Simulation summary

Formula & Symmetry & System & Theory & Result & experimental value \\
\hline
VTiC₂ & P4/mmm, #123 & - & GGA-PBEsol & elastic stiffness constant C13 124.2 GPa; elastic stiffness constant C33 652.2 GPa; elastic stiffness constant C44 191.5 GPa; ν_VRH 0.210; longitudinal wave velocity of the polycrystalline aggregate 10.26 km s⁻¹; polycrystalline shear wave velocity 6.218 km s⁻¹ & - \\
Mo₃Nb & P4/mmm, #123 & - & GGA-PBEsol & elastic stiffness constant C13 153.5 GPa; elastic stiffness constant C33 461.0 GPa; elastic stiffness constant C44 90.41 GPa; direction-averaged Drude plasma frequency 7.755 eV; intraband plasma energy for polarisation parallel to the basal plane 7.778 eV; free-carrier plasma energy in the c direction 7.709 eV & - \\
ordered AlP₀.₅As₀.₅ & R3̄m, #166 & - & GGA-PBEsol & elastic stiffness constant C13 70.97 GPa; elastic stiffness constant C33 150.0 GPa; elastic stiffness constant C44 57.97 GPa; direction-averaged Drude plasma frequency 5.461 eV; intraband plasma energy for polarisation parallel to the basal plane 5.587 eV; free-carrier plasma energy in the c direction 5.198 eV & - \\
PtRhRu₂ & I4/mmm, #139 & - & r²SCAN & elastic stiffness constant C13 217.7 GPa; elastic stiffness constant C33 480.3 GPa; elastic stiffness constant C44 225.6 GPa; direction-averaged Drude plasma frequency 8.932 eV; intraband plasma energy for polarisation parallel to the basal plane 8.895 eV; free-carrier plasma energy in the c direction 9.006 eV & - \\
GaAlBP3 & P3m1 & - & GGA-PBEsol & elastic stiffness constant C13 51.90 GPa; elastic stiffness constant C33 241.8 GPa; elastic stiffness constant C44 52.10 GPa; ν_VRH 0.248; empirically estimated Vickers hardness 9.082 GPa; longitudinal wave velocity of the polycrystalline aggregate 7.477 km s⁻¹ & - \\
TiNbN2 & P-6m2 & - & GGA-PBEsol & elastic stiffness constant C13 116.9 GPa; elastic stiffness constant C33 791.3 GPa; elastic stiffness constant C44 147.1 GPa; direction-averaged Drude plasma frequency 3.485 eV; intraband plasma energy for polarisation parallel to the basal plane 3.813 eV; free-carrier plasma energy in the c direction 2.710 eV & Ti0.5Nb0.5N (alloy, Fm-3m): plasma energy = 8.57 eV (film, ellipsometry) \\
Al₂InScO₆ & P3̄m1, #164 & - & GGA-PBEsol & elastic stiffness constant C13 144.0 GPa; elastic stiffness constant C33 314.9 GPa; elastic stiffness constant C44 124.3 GPa & - \\
Nb2MoRu & P4/mmm & - & r²SCAN & elastic stiffness constant C13 138.2 GPa; elastic stiffness constant C33 431.9 GPa; elastic stiffness constant C44 78.11 GPa; direction-averaged Drude plasma frequency 4.475 eV; intraband plasma energy for polarisation parallel to the basal plane 4.524 eV; free-carrier plasma energy in the c direction 4.373 eV & - \\
NbWCSi & P3m1, #156 & - & GGA-PBEsol & elastic stiffness constant C13 186.7 GPa; elastic stiffness constant C33 455.1 GPa; elastic stiffness constant C44 177.0 GPa; direction-averaged Drude plasma frequency 3.893 eV; intraband plasma energy for polarisation parallel to the basal plane 3.769 eV; free-carrier plasma energy in the c direction 4.131 eV & - \\
hexagonal zinc sulfide & - & - & GGA-PBEsol & elastic stiffness constant C13 46.91 GPa; elastic stiffness constant C33 148.2 GPa; elastic stiffness constant C44 28.36 GPa; ν_VRH 0.312; longitudinal wave velocity of the polycrystalline aggregate 5.428 km s⁻¹; polycrystalline shear wave velocity 2.836 km s⁻¹ & C13 = 50.9 GPa, C33 = 138 GPa (single crystal, ultrasonic), C44 = 29 GPa (single crystal, ultrasonic), Poisson's ratio = 0.31 (single crystal); ZnS (F-43m): longitudinal speed of sound = 5.4 km/s (from the elastic moduli and density), transverse speed of sound = 2.78 km/s (from the shear modulus and density) \\
Bi₂Mg₂Ca & P3̄m1, #164 & at 2 GPa & GGA-PBEsol & elastic stiffness constant C13 28.54 GPa; elastic stiffness constant C33 71.39 GPa; elastic stiffness constant C44 30.33 GPa; ν_VRH 0.262; longitudinal wave velocity of the polycrystalline aggregate 3.683 km s⁻¹; polycrystalline shear wave velocity 2.092 km s⁻¹ & - \\
GaBNP & P3m1, #156 & -3% biaxial strain parallel to (0001) & GGA-PBEsol & elastic stiffness constant C13 67.27 GPa; elastic stiffness constant C33 487.9 GPa; elastic stiffness constant C44 85.14 GPa; strain-induced change in total energy 30.16 meV atom⁻¹; average of the two in-plane principal stresses (tension taken as positive) -14.33 GPa; ν_VRH 0.242 & - \\
ε-HfH2 & I4/mmm & - & GGA-PBEsol & elastic stiffness constant C13 127.0 GPa; elastic stiffness constant C33 184.0 GPa; elastic stiffness constant C44 43.44 GPa; ν_VRH 0.393; longitudinal wave velocity of the polycrystalline aggregate 4.170 km s⁻¹; polycrystalline shear wave velocity 1.748 km s⁻¹ & - \\
AlB2-type vanadium diboride & - & - & GGA-PBEsol & elastic stiffness constant C13 133.8 GPa; elastic stiffness constant C33 513.5 GPa; elastic stiffness constant C44 243.6 GPa; direction-averaged Drude plasma frequency 6.165 eV; intraband plasma energy for polarisation parallel to the basal plane 5.879 eV; free-carrier plasma energy in the c direction 6.700 eV & - \\
AlB2-type scandium diboride & P6/mmm, #191 & - & GGA-PBEsol & elastic stiffness constant C13 77.27 GPa; elastic stiffness constant C33 381.4 GPa; elastic stiffness constant C44 194.4 GPa; ν_VRH 0.122; longitudinal wave velocity of the polycrystalline aggregate 11.22 km s⁻¹; polycrystalline shear wave velocity 7.357 km s⁻¹ & - \\
Zr2CP & P-3m1 & - & GGA-PBEsol & elastic stiffness constant C13 125.1 GPa; elastic stiffness constant C33 277.1 GPa; elastic stiffness constant C44 62.19 GPa; direction-averaged Drude plasma frequency 3.704 eV; intraband plasma energy for polarisation parallel to the basal plane 3.746 eV; free-carrier plasma energy in the c direction 3.620 eV & - \\
Sn₂CuCo & P3̄m1, #164 & - & GGA-PBEsol & elastic stiffness constant C13 82.72 GPa; elastic stiffness constant C33 190.5 GPa; elastic stiffness constant C44 70.66 GPa; ν_VRH 0.320; longitudinal wave velocity of the polycrystalline aggregate 4.548 km s⁻¹; polycrystalline shear wave velocity 2.341 km s⁻¹ & - \\
ordered In₀.₅Sc₀.₅N & P4̄m2, #115 & - & revPBE & elastic stiffness constant C13 103.7 GPa; elastic stiffness constant C33 151.1 GPa; elastic stiffness constant C44 60.10 GPa; ν_VRH 0.341; longitudinal wave velocity of the polycrystalline aggregate 6.004 km s⁻¹; polycrystalline shear wave velocity 2.946 km s⁻¹ & - \\
breithauptite (NiSb) & P63/mmc & - & GGA-PBEsol & elastic stiffness constant C13 89.99 GPa; elastic stiffness constant C33 199.6 GPa; elastic stiffness constant C44 70.18 GPa; ν_VRH 0.309; longitudinal wave velocity of the polycrystalline aggregate 4.792 km s⁻¹; polycrystalline shear wave velocity 2.518 km s⁻¹ & - \\
aluminum thiophosphate & I4̄, #82 & - & GGA-PBEsol & elastic stiffness constant C13 23.31 GPa; elastic stiffness constant C33 40.77 GPa; elastic stiffness constant C44 26.89 GPa; ν_VRH 0.226; longitudinal wave velocity of the polycrystalline aggregate 4.438 km s⁻¹; polycrystalline shear wave velocity 2.640 km s⁻¹ & - \\
GeSiC2 & P-4m2 & +1% uniaxial strain along [001] & GGA-PBEsol & elastic stiffness constant C13 119.9 GPa; elastic stiffness constant C33 355.8 GPa; elastic stiffness constant C44 210.2 GPa; strain-induced change in total energy 0.941 meV atom⁻¹; uniaxial stress σ (positive in tension) 2.911 GPa; ν_VRH 0.174 & - \\
lead metaniobate & P3̄1m, #162 & - & GGA-PBEsol & elastic stiffness constant C13 58.12 GPa; elastic stiffness constant C33 98.23 GPa; elastic stiffness constant C44 38.19 GPa; ν_VRH 0.316; longitudinal wave velocity of the polycrystalline aggregate 5.022 km s⁻¹; polycrystalline shear wave velocity 2.607 km s⁻¹ & PbNb2O6 (Amm2): longitudinal speed of sound = 3300 m/s (poled piezoelectric ceramic) \\
WTaN & P3m1, #156 & - & r²SCAN & elastic stiffness constant C13 302.4 GPa; elastic stiffness constant C33 410.9 GPa; elastic stiffness constant C44 33.91 GPa; direction-averaged Drude plasma frequency 7.227 eV; intraband plasma energy for polarisation parallel to the basal plane 6.815 eV; free-carrier plasma energy in the c direction 7.988 eV & - \\
chalcopyrite GaAlAs2 & I-42d & - & GGA-PBEsol & elastic stiffness constant C13 52.07 GPa; elastic stiffness constant C33 108.6 GPa; elastic stiffness constant C44 52.96 GPa; ν_VRH 0.257; empirically estimated Vickers hardness 6.209 GPa; longitudinal wave velocity of the polycrystalline aggregate 5.296 km s⁻¹ & - \\
TaNbC2 & P-6m2 & - & GGA-PBEsol & elastic stiffness constant C13 142.8 GPa; elastic stiffness constant C33 760.0 GPa; elastic stiffness constant C44 66.73 GPa; ν_VRH 0.313; longitudinal wave velocity of the polycrystalline aggregate 6.557 km s⁻¹; polycrystalline shear wave velocity 3.423 km s⁻¹ & - \\
Zn₂CdSe₂Te & P3m1, #156 & - & GGA-PBEsol & elastic stiffness constant C13 35.28 GPa; elastic stiffness constant C33 97.99 GPa; elastic stiffness constant C44 18.06 GPa; ν_VRH 0.327; longitudinal wave velocity of the polycrystalline aggregate 3.845 km s⁻¹; polycrystalline shear wave velocity 1.948 km s⁻¹ & - \\
AlB2-type niobium diboride & - & - & GGA-PBEsol & elastic stiffness constant C13 196.2 GPa; elastic stiffness constant C33 461.5 GPa; elastic stiffness constant C44 238.9 GPa; direction-averaged Drude plasma frequency 8.502 eV; intraband plasma energy for polarisation parallel to the basal plane 8.366 eV; free-carrier plasma energy in the c direction 8.768 eV & - \\
calcium cyanamide & R3̄m, #166 & at 2 GPa & GGA-PBEsol & elastic stiffness constant C13 66.47 GPa; elastic stiffness constant C33 230.9 GPa; elastic stiffness constant C44 2.76 GPa; ν_VRH 0.412 & - \\
In₂ScYN₄ & R3̄m, #166 & - & GGA-PBEsol & elastic stiffness constant C13 98.48 GPa; elastic stiffness constant C33 327.9 GPa; elastic stiffness constant C44 76.82 GPa; ν_VRH 0.276; longitudinal wave velocity of the polycrystalline aggregate 6.731 km s⁻¹; polycrystalline shear wave velocity 3.744 km s⁻¹ & - \\
AlAg & I4₁/amd, #141 & - & GGA-PBEsol & elastic stiffness constant C13 75.92 GPa; elastic stiffness constant C33 162.8 GPa; elastic stiffness constant C44 8.14 GPa; ν_VRH 0.436; longitudinal wave velocity of the polycrystalline aggregate 4.192 km s⁻¹; polycrystalline shear wave velocity 1.414 km s⁻¹ & - \\
Al₂RhNi & P4/mmm, #123 & - & LDA & elastic stiffness constant C13 175.0 GPa; elastic stiffness constant C33 272.3 GPa; elastic stiffness constant C44 134.8 GPa; ν_VRH 0.301; longitudinal wave velocity of the polycrystalline aggregate 6.761 km s⁻¹; polycrystalline shear wave velocity 3.609 km s⁻¹ & - \\
ilmenite-type magnesium metastannate & R3̄, #148 & - & GGA-PBEsol & elastic stiffness constant C13 83.69 GPa; elastic stiffness constant C33 228.9 GPa; elastic stiffness constant C44 72.21 GPa; ν_VRH 0.280; longitudinal wave velocity of the polycrystalline aggregate 6.782 km s⁻¹; polycrystalline shear wave velocity 3.751 km s⁻¹ & - \\